First-principles data

According to r2SCAN+rVV10, C₁₂H₂₄Br₈Fe₂N₂₄Zn (space group P3̄) has an energy above hull of 289 meV/atom, a cohesive energy of 4.12 eV/atom and a density of 2.32 g/cm³.
According to DFT-r2SCAN, Sc₂Ni₂Si₃ (space group Cmcm) has an electrons per atom (filled shells, Sc 3d) of 2.0, a band centre from the Fermi level (filled shells, Sc 3d) of -2.38 eV, an electrons per atom (filled shells, Ni 3d) of 8.9, a band centre from the Fermi level (filled shells, Ni 3d) of -2.43 eV, an electrons per atom (filled shells, Si 3p) of 3.1 and a band centre from the Fermi level (filled shells, Si 3p) of -3.77 eV.
According to DD-RSH-CAM, a substitutional O impurity at the N site in Mg₃N₂ (space group Ia3̄) (on the 24d position, fractional coordinates 0.28, 0, 0.25) (remark: further charges may be stable) has a transition level above valence band (+1/0) of 3.31 eV and a transition level below conduction band (+1/0) of 0.03 eV.
At the DFT-r2SCAN level, Sr₃CaBi₂O₉ (space group P1̄) shows an electron density of states mass of 0.79 m_e, an effective density of conduction states at 300 K of 1.8e+19 per cm³, a distance to the next conduction band of 1.27 eV, a hole mass of 3.1 m_e, a hole density of states mass of 6.3 m_e and an effective density of valence states at 300 K of 4e+20 per cm³.
At the DFT-PBEsol level, Cd₈PS₅Te₂ (space group P1) (closely spaced dopants) (remark: doubtful: the moment doesn't fit the electron count, so bands are partly filled on this k-mesh) shows a net spin moment of the cell of 0.595 μB and a largest spin moment on one atom of 0.135 μB.
At the r2SCAN+rVV10 level, orthorhombic InI(010) on trigonal SiO₂(011̄1) shows a shortest distance across of 2.12 Å.
At the r2SCAN+rVV10 shifted to the HSE06 gap level, C16H12ClFO2S (space group P-1) shows an onset of direct absorption at 1 per μm of 3.50 eV, a calculated onset above band gap of 0.05 eV, an onset of direct absorption at 10 per μm of 3.57 eV, a direct absorption at 589 nm of 0.00 per μm and an efficiency of an ideal solar cell 0.5 μm thick by direct absorption of 1.3 %.
According to DFT-r2SCAN, ThTl₃ (space group Pm3̄m) has a mean Bader basin volume (Th) of 25.7 Å³ and a mean Bader basin volume (Tl) of 28.4 Å³.
As measured, VCl3 (R-3) has a band gap of 2.08 eV (film, 1 layer, 4.3 K, scanning tunnelling spectroscopy). According to vdW-DF-cx, VCl₃ (space group R3̄) has a calculated band gap of 0.0 eV.
At the r2SCAN shifted to the HSE06 gap level, Li2SnN2 (space group P-3m1) shows a refractive index at long wavelengths of 2.34, an electronic permittivity of 5.46, a refractive index at 589 nm of 2.43, a birefringence at long wavelengths of 0.106, a birefringence at 589 nm of 0.117 and a Abbe number of 20.
According to r2SCAN+rVV10, Ag4NiTe4 (space group P-3m1) has a formation energy of 0.0 eV/atom.
According to r2SCAN+rVV10, VSb₂Se₄ (space group C2/m) has an elastic constant (C44) of 1.8 GPa, an elastic constant (C55) of 13.3 GPa, an elastic constant (C66) of 36.0 GPa, an elastic constant (C15) of -3.4 GPa, an elastic constant (C25) of 0.8 GPa and an elastic constant (C35) of -1.5 GPa.
According to DFT-r2SCAN, Zn2Al (space group P-3m1) has a mean Bader charge (Zn) of -0.21 e and a mean Bader charge (Al) of 0.42 e.
According to DFT-r2SCAN, K2NaAlH6 (space group Fm-3m) has an electron effective mass of 0.41 m_e.
According to r2SCAN+U+rVV10, Cs₂TlCrCl₆ (space group Fm3̄m) has a band centre from the valence band top (filled shells, Cr 3d) of -2.18 eV, an electrons per atom (filled shells, Cl 3p) of 5.6 and a band centre from the valence band top (filled shells, Cl 3p) of -1.97 eV.
At the r2SCAN+rVV10 level, CsAuSiTe₃ (space group P2₁3) shows a shear modulus of 8 GPa and a Young's modulus of 20 GPa.
At the r2SCAN+SOC level, AlAsS₃ (space group C2/m) (remark: The undoped crystal's own electrons and holes change the coefficient by 10 μV/K or more up to 10¹⁸ per cm³ at 900 K, and the second set's often at heavier doping and lower temperature too. Those values hang on the gap, and on giving electrons and holes the same relaxation time. r2SCAN usually makes a gap too narrow. HSE06 gives these bands a gap of 1.98 eV) shows a undoped conductivity over relaxation time (900 K) of 0.0041 ×10¹⁸ per Ω m s.
At the a calculation of effective masses (r2SCAN on HSE06's structure, without spin-orbit coupling) level, cubic Er₂Ge₂O₇ shows an electron mass in the lightest direction of 0.35 mₑ, an electron mass in the heaviest direction of 0.35 mₑ, a density-of-states mass of the electrons of 0.34 mₑ, an electrons' distance to the next band at their edge of 1.54 eV, an electrons' least distance to the next band, among the states near their edge of 1.42 eV and a distance from the electrons' edge to the other spin's of 0.00 eV.
At the DFT-r2SCAN level, ScHf₃C₄ (space group P2/c) shows a volume of 13 Å³/atom.
According to r2SCAN+rVV10, Cu₂HgI₄ (space group P4̄2m) has an electron effective mass of 0.26 m_e.
According to DFT-r2SCAN, CaLaNi₆Pd₂B₂ (space group P6/mmm) has a states at the Fermi level per eV per atom of its element (Ca 3d) of 0.088, a states at the Fermi level per eV per atom of its element (La 5d) of 0.21, a states at the Fermi level per eV per atom of its element (La 4f) of 0.034, a states at the Fermi level per eV per atom of its element (Ni 3d) of 0.21, a states at the Fermi level per eV per atom of its element (Pd 4d) of 0.15 and a states at the Fermi level per eV per atom of its element (B 2p) of 0.14.
At the HSE06+SOC level, electrons in YMoN3 (space group C2/c) shows a Seebeck coefficient at 900 K (doping 1e+18 per cm³) of -794 μV/K, a Seebeck coefficient at 900 K (doping 1e+19 per cm³) of -595 μV/K, a Seebeck coefficient at 900 K (doping 1e+20 per cm³) of -398 μV/K and a Seebeck coefficient at 900 K (doping 1e+21 per cm³) of -205 μV/K.
According to DFT-HSE06, Mg₂InPN₄ (space group Pmn2₁) has a calculated band gap of 3.2 eV.
At the SCAN level, Au₃NbTe₄ (space group P4̄3m) shows a calculated band gap of 1.1 eV.
According to r2SCAN+rVV10, gratonite Pb₉As₄S₁₅ has a formation energy of -0.5 eV/atom.
At the r2SCAN+rVV10 level, Sr₃Ir (space group Cmcm) (remark: metallic, and in good metals electrons carry most of the heat) shows a bulk over shear modulus of 1.77, a longitudinal sound speed of 2.80 km/s, a transverse sound speed of 1.59 km/s, a mean sound speed of 1.77 km/s, a Debye temperature of 160 K and a minimum lattice thermal conductivity of 0.31 W/(m K).
According to DFT-r2SCAN, the (011̄2) face of Al₂Cr₂V₂O₉ (space group P3̄c1) has a surface energy of 1.5 J/m2.
According to r2SCAN+DMFT at 600 K with a fixed double counting, paramagnetic, Y₂Fe₃RhGe₄ (space group P4̄m2) (double counting: fixed, bands: r2scan, kelvin: 600) has a paramagnet's gap by DMFT of 0.0 eV, a mass enhancement by DMFT of 1.37, an electronic heat capacity coefficient γ by DMFT, per formula unit of 18.9 mJ/(mol K²), a paramagnet's largest lasting local moment along one axis by DMFT of 0.37 μB and a largest instantaneous local moment along one axis by DMFT of 1.76 μB.
According to DFT-PBEsol, SrMgS₂O₈ (space group R3̄) (remark: doubtful) has a hole mass (harmonic mean over directions) of 3.034 m_e.
At the r2SCAN+rVV10 level, the 237Np Mössbauer effect in Tl₃La₃NpS₈ (space group R3̄m) shows an isomer shift against NpAl2 (Np) of -3 mm/s.
According to DFT-r2SCAN, YAgO₂ (space group P6₃/mmc) (for T = 300 K) has a frequency below which heat is carried (50%) of 55 cm-1 and a frequency below which heat is carried (90%) of 172 cm-1.
At the DFT-r2SCAN level, Y₄RuRh (space group I4₁/amd) shows a resistivity times mean free path along worst axis of 18.7 ×10⁻¹⁶ Ω m².